When BaB₆ (space group Pm3̄m) is calculated with PBE0, the bulk modulus K is 153 GPa.

We ran r2SCAN on K₄ZnW₃O₁₂ (space group P1̄) and found that its bulk modulus K is 31 GPa.

We ran PBEsol on PdGa₂ (space group Fm3̄m) and found that its bulk modulus K is 109 GPa.

When Ca₅CuGa₄ (space group P4/mmm) is calculated with r2SCAN, the bulk modulus K is 42 GPa.

We ran r2SCAN on TaNi₂Rh (space group P4/mmm) and found that its bulk modulus K is 255 GPa.

When Ga₂PbTe₄ (space group C2/m) is calculated with r2SCAN, the bulk modulus K is 20 GPa.

When HfPt₅P (space group P4/mmm) is calculated with r2SCAN, the bulk modulus K is 234 GPa.

When ScZr₂Sb (space group Cmcm) is calculated with r2SCAN, the bulk modulus K is 86 GPa.

When SF₆ (space group C2/m) is calculated with r2SCAN+rVV10, the bulk modulus K is 13 GPa. In experiments on SF6 (phase not stated), the bulk modulus is 2.62 GPa.

When ZrP₂Se₆ (space group R3) is calculated with r2SCAN, the bulk modulus K is 13 GPa.

When LiH₂C₅O₄ (space group P1̄) is calculated with r2SCAN, the bulk modulus K is 19 GPa.

When Li₂BeS₂ (space group Ibam) is calculated with PET-OMAD-S (machine-learned potential), the bulk modulus K is 46 GPa.

When LaY2Pt4 (space group Immm) is calculated with r2SCAN, the bulk modulus K is 114 GPa.

When CaLa₂CoSn (space group P4/mmm) is calculated with r2SCAN, the bulk modulus K is 48 GPa.

When Hf2Zr8CuAu (space group I4/mmm) is calculated with PBEsol, the bulk modulus K is 110 GPa.

We ran PBEsol on NaTaF6 (space group Fm-3m) and found that its bulk modulus K is 24 GPa. Experimentally, it has a bulk modulus of 14.47 GPa (high-pressure powder diffraction).

When BaSrCu₂O₄ (space group P4/mmm) is calculated with r2SCAN, the bulk modulus K is 118 GPa.

We ran PBEsol on Li₂PdCu₉ (space group P3̄m1) and found that its bulk modulus K is 131 GPa.

When Li3Hf2TaIr2PtGa2Si (space group Cm) is calculated with r2SCAN, the bulk modulus K is 170 GPa.

When Sc₂OsCd (space group P4/mmm) is calculated with r2SCAN+rVV10, the bulk modulus K is 103 GPa.

We ran r2SCAN on TlCr₂V₃S₈ (space group Cm) and found that its bulk modulus K is 63 GPa.

We ran r2SCAN+rVV10 on Eu₅Bi₃ (space group P6₃/mcm) and found that its bulk modulus K is 35 GPa.

When Mg₃ZrCu₄ (space group R3̄m) is calculated with EAM (force field), the bulk modulus K is 86 GPa.

When FeRh₅In₄ (space group P4/mmm) is calculated with r2SCAN, the bulk modulus K is 179 GPa.

We ran r2SCAN+rVV10 on Ag₂HgSnTe₄ (space group I4̄) and found that its bulk modulus K is 44 GPa.

We ran GFN1-xTB (tight binding) on In₄Al₂P₅As (space group P3m1) and found that its bulk modulus K is 65 GPa.

When Cu2Si (space group Immm) is calculated with r2SCAN, the bulk modulus K is 150 GPa.

When Ga₃AlNP₃ (space group Pmm2) is calculated with GFN1-xTB (tight binding), the bulk modulus K is 73 GPa.

We ran r2SCAN on Sm₃NiAlS₇ (space group P6₃) and found that its bulk modulus K is 66 GPa.

When Er₂ZnGe₃ (space group Pnma) is calculated with r2SCAN, the bulk modulus K is 83 GPa.

We ran r2SCAN on AgTiF₆ (space group P1̄) and found that its bulk modulus K is 20 GPa.

When Rb₃Li₂I₅ (space group Immm) is calculated with PBEsol, the bulk modulus K is 14 GPa.